DFT-r2SCAN gives orthorhombic lanthanum dititanate [Cmc2_1] a refractive index for light polarized along the a axis of 2.317, a refractive index for light polarized along the b axis of 2.216 and a refractive index n_c (E ∥ c) of 2.274.
DFT-r2SCAN predicts that HoPd2Si [Pnma] has a bulk modulus K of 140 GPa.
DFT-r2SCAN gives potassium rubidium silver bromide (KRb5Ag2Br4) [C2/m] ([100] axis strained uniaxially by -1.5%) an E(ε) − E(0) of 0.327 meV atom⁻¹ and a uniaxial normal stress (compression negative) of -0.161 GPa.
DFT-r2SCAN gives fluorite-type iron disilicide a cell volume per atom of 12.9 Å3/atom. When FeSi2 (P4/mmm) is measured, the volume is 12.88 Å³/atom (diffraction).
DFT-r2SCAN predicts that BiGeF7 [P2_1] has an energy spacing of the two uppermost valence bands of 0.82 eV.
DFT-r2SCAN gives Sr4WN4Cl2 [P2_1/m] a W 5d orbital occupancy per atom of 3.6, a centroid of the occupied W 5d PDOS (E_VBM = 0) of -3.02 eV, a N 2p orbital occupancy per atom of 4.4, a centroid of the occupied N 2p PDOS (E_VBM = 0) of -1.60 eV, a Cl 3p orbital occupancy per atom of 5.8 and a centroid of the occupied Cl 3p PDOS (E_VBM = 0) of -4.30 eV.
r2SCAN+rVV10 with HSE06 band edges gives a Mg substitutional on In (MgIn) in CuInGeSe4 [I-4] an E(0/-) - E_VBM of 0.07 eV and an E_CBM - E(0/-) of 1.67 eV.
r2SCAN+U predicts that tavorite-type LVPF has a maximum phonon frequency of 1194 cm-1, a highest longitudinal-optic mode frequency at the Brillouin zone centre of 1177 cm-1, a first moment of the normalized phonon density of states of 458 cm-1, a Debye temp. (from avg. phonon frequency) of 878 K, a maximum phonon gap width Δω_max of 269 cm-1 and a zero-point energy of 85.2 meV atom⁻¹.